Simulation summary

| crystal | symmetry | case | functional | result | measured |
|---|---|---|---|---|---|
| K2MgCoF6 | Fm-3m | - | r²SCAN+U | theoretical E_gap 3.96 eV | - |
| Cs2BiNpO6 | Fm-3m | - | DFT-HSE06 | theoretical smallest valence-to-conduction band separation at the same k-point 2.55 eV | - |
| hafnium molybdenum nitride HfMoN₂ | P6̄m2, hexagonal | (112̄0) facet, slab thickness = 7.4 Å | PET-OMat-S (machine-learned potential) | surface energy per unit area 1.83 J m-2 | - |
| Lu2Au | P-62m | no spin | DFT-r2SCAN | mean atomic volume 24.4 Å³/atom | - |
| B1 LiF | - | - | DFT-PBEsol | mean atomic volume 8.0 Å³/atom | volume 8.17 Å³/atom (diffraction) |
| CuMgMn₄Ge₂O₁₂ | P1, triclinic | - | DFT-r2SCAN | density 5.39 g/cm³; formation energy ΔE_cp relative to the most competing phases 48 meV/atom; energy of cohesion 4.96 eV/atom | - |
| CsHgBrCl2 | I4/mcm | - | r²SCAN+rVV10 | mean atomic volume 31.9 Å³/atom | - |
| copper manganese selenide CuMn₂Se₄ | Fd3̄m, cubic | - | DFT-r2SCAN | mean atomic volume 20.4 Å³/atom | - |
| Cs2GeF6 | Fm-3m | - | DFT-r2SCAN | mean atomic volume 20.0 Å³/atom | volume 20.18 Å³/atom (diffraction) |
| vanadium molybdenum nitride VMoN₂ | Imm2, orthorhombic | - | PET-MAD-S 1.6 (machine-learned potential) | B_0 278 GPa | - |
| Mg(OH)₂·H₂O | P1, triclinic | - | r²SCAN+D3 | formation enthalpy -1.56 eV/atom | - |
| intermetallic TaNb₃ | P4/mmm, tetragonal | lattice fixed to that of TaMo₃ | DFT-PBEsol | ρλ perpendicular to the c-axis 3.865 10⁻¹⁶ Ω m²; ρλ along the c-axis 3.884 10⁻¹⁶ Ω m² | - |
| face-centered cubic Al | - | P = 5 GPa | MACE-MPA-0 (machine-learned potential) | mean atomic volume 15.6 Å³/atom | Al (Fm-3m) at ambient pressure: volume 16.41 Å³/atom (diffraction) |
| monoclinic Cu₂SiS₃ | - | spin polarization neglected | DFT-r2SCAN | density 3.99 g/cm³; energy of cohesion 4.10 eV/atom | Cu2SiS3 (low-temperature, Cc): density 3.63 g/cm³ |
| NbHSe₂ | R3m, rhombohedral | - | DFT-HSE06 | theoretical smallest valence-to-conduction band separation at the same k-point 2.51 eV | - |
| scandium molybdenum oxide Sc₂MoO₆ | P3̄1m, trigonal | - | r²SCAN+rVV10 | magnetic moment per atom 0.00 μ_B/atom | - |